Calculated properties

Experiment gives KBr (Fm-3m) a band gap of 7.4 eV (rock salt, mostly low-temperature values).
Q: What does RPBE give for rock-salt KBr (space group Fm-3m)?
A: The theoretical band gap is 4.83 eV.

Q: What does DFT-HSE06 give for K2Ag3Au3Se4 (space group P-3m1)?
A: The theoretical least direct gap is 2.28 eV, the density is 5.81 g/cm³ and the energy above competing phases is 4 meV/atom.

Task: estimate the r²SCAN, of the electrons alone, at long wavelengths result for Hg2As3F (space group C2/c).
Answer: birefringence 0.705 and refractive index 3.293

Task: estimate the optB88-vdW result for TiWRuAl (space group F-43m).
Answer: volume 15.0 Å³/atom

Q: What does DFT-PBEsol give for HfNb3N4 (space group P-6m2)?
A: The density of states within about 0.2 eV of the Fermi level is 0.187 states/eV per atom, the shear modulus (Hill average) is 199.2 GPa, the Young's modulus (Hill average) is 495.8 GPa, the elastic constant C11 is 601.1 GPa, the elastic constant C12 is 197.9 GPa and the elastic constant C13 is 165.3 GPa.

Task: estimate the DFT-PBEsol result for CuZnPI (space group Pmm2) (at 1 gigapascals).
Answer: volume 22.3 Å³/atom

Task: estimate the r²SCAN+rVV10 result for LiScNi2Sb2 (space group P-4m2).
Answer: lowest plasma frequency of any direction 3.42 eV, highest plasma frequency of any direction 4.41 eV, root-mean-square Fermi velocity 4.96 10⁵ m/s, resistivity times mean free path 15.4 10⁻¹⁶ Ω m², resistivity times mean free path, along the best axis 13.3 10⁻¹⁶ Ω m² and resistivity times mean free path, along the worst axis 23.0 10⁻¹⁶ Ω m²

Task: estimate the r²SCAN+U result for Fe5V3O12 (space group R3).
Answer: net moment 0.05 μB/atom

Task: estimate the DFT-r2SCAN result for Zr2Ir (space group I4/mcm).
Answer: net moment 0.00 μB/atom

Q: What does DFT-PBEsol give for Zn2SSe (space group P-4m2)?
A: The lowest optical phonon at the zone centre (negative if imaginary) is 77.31 cm⁻¹, the mean electronic relative permittivity is 6.755 and the long-wavelength refractive index (mean over directions) is 2.599.

Experiment gives ScCuS2 (P3m1) a band gap of 2.05 eV (powder, diffuse reflection spectroscopy).
Task: estimate the GW (G₀W₀@PBE) result for ScCuS2 (space group P3m1).
Answer: theoretical band gap 1.72 eV

When Pt2Al3 (Ni2Al3 type, P-3m1) at ambient pressure is measured, a = 4.207, c = 5.173 Å (powder XRD with LaB6 standard). When Pt2Al3 (phase not stated) at ambient pressure is measured, the density is 9.862 g/cm³ (phase stable below 1794 K, X-ray).
Q: What does DFT-PBEsol give for Pt2Al3 (space group P-3m1) (at 10 gigapascals)?
A: The lattice constant a is 4.126 Å, the lattice constant c is 5.102 Å, the density is 10.40 g/cm³, the mean distance to the nearest neighbour is 2.467 Å, the shortest distance from Al to its first shell of neighbours is 2.453 Å and the longest distance from Al to its first shell of neighbours is 2.992 Å.

Task: estimate the DFT-r2SCAN result for LuAgSe2 (space group P-3m1) (temperature: 300, carriers: holes, doping: 19).
Answer: share of polar phonons in the pure crystal's scattering of holes at 300 K 95 %, rate at which polar phonons scatter holes in the pure crystal at 300 K 80.9 per ps, holes' deformation potential 2.5 eV and electronic permittivity, as AMSET was given it 8.6

Task: estimate the r²SCAN, averaged at 300 K result for CaBi2O4 (space group I4/mmm).
Answer: mean hole mass 1.17 mₑ

In experiments on CdTe (F-43m), the volume is 34.01 Å³/atom (diffraction).
Task: estimate the DFT-r2SCAN result for rocksalt CdTe (space group Fm-3m).
Answer: volume 28.2 Å³/atom

Q: What does DFT-PBEsol give for NaBeAs (space group P4/nmm)?
A: The mean linear thermal expansion at 300 K in the full quasi-harmonic approximation by PBEsol is 23.3 10⁻⁶/K and the share of the other modes' expansion at 300 K that stiffening modes cancel, by PBEsol is 0.0 %.

In the lab, La4Rh3 (I-43d) shows a volume of 25.70 Å³/atom (diffraction).
Task: estimate the DFT-r2SCAN result for La4Rh3 (space group I-43d).
Answer: volume 25.9 Å³/atom

Q: What does DFT (LDA) give for antiperovskite Mn3InN (space group Pm-3m)?
A: The net moment per magnetic atom from a strain of 1% is 0.034 μB, the magnetisation from a strain of 1% is 17 mT and the gain of the unstrained order over the lowest collinear one is 62.7 meV per magnetic atom.

When unstrained Nb (Im-3m) is measured, the volume is 18.56 Å³/atom (diffraction).
Q: What does DFT-PBEsol give for Nb (uniaxial strain ∥ [110]: -2%)?
A: The volume is 17.5 Å³/atom.

Q: What does DFT-PBEsol give for CuAu-ordered GaAlN2?
A: The transverse speed of sound in a polycrystal is 4.852 km/s and the elastic Debye temperature is 723.6 K.

Q: What does DFT-r2SCAN give for ScOF (space group Pmn21)?
A: The energy of formation is -4.01 eV/atom.

Task: estimate the PBE+D3(BJ) result for a sheet of TaPtAs2Br2 (space group Pm) (2 layers).
Answer: cleavage energy 0.49 J/m2

Q: What does DFT (LDA) give for cubic ZrH2 (remark: without LO-TO splitting)?
A: The top optical phonon is 1258 cm-1.

Q: What does r²SCAN+rVV10 give for Rb3NbTe4 (space group Cmc21) (remark: without LO-TO splitting)?
A: The top optical phonon is 265 cm-1.

Q: What does an independent-particle absorption spectrum (r²SCAN+rVV10, shifted to HSE06's gap) give for InGaSeS (space group P-6m2)?
A: The birefringence at 589 nm is 0.080, the refractive index at 589 nm is 2.83 and the theoretical height of the onset of absorption above the band gap is 0.09 eV.

Task: estimate the DFT-PBEsol result for InBN2 (space group P-4m2) (+1% biaxial strain in the (110) plane).
Answer: lattice constant a 2.916 Å, lattice constant c 4.691 Å, density 6.399 g/cm³, mean distance to the nearest neighbour 1.780 Å, shortest distance from In to its first shell of neighbours 2.117 Å and longest distance from In to its first shell of neighbours 2.117 Å

Task: estimate the DFT-r2SCAN result for KCaI2Br (space group Cmcm).
Answer: electronic permittivity by r2SCAN 3.28

Task: estimate the WC result for NiAs-type TiS.
Answer: theoretical band gap 0.00 eV

Q: What does r²SCAN+U give for Li2Co2(SO4)3 (space group P1)?
A: The energy of formation is -1.72 eV/atom.

Task: estimate the DFT-PBEsol result for BaPd2P2 (space group I4/mmm).
Answer: net moment 0.00 μB/atom

Task: estimate the PET-OMat-S+D3(BJ) (machine-learned potential) result for a sheet of Bi2BrI5 (space group Cm) (layer count 1).
Answer: cleavage energy 0.18 J/m2

Q: What does DFT-r2SCAN give for Ba2ZnMoO6 (space group Fm-3m)?
A: The electronic permittivity is 4.93, the lowest optical vibration at Γ is 120 cm⁻¹, the highest vibration at Γ, with the longitudinal shift is 779 cm⁻¹ and the mean frequency of the polar vibrations is 157 cm⁻¹.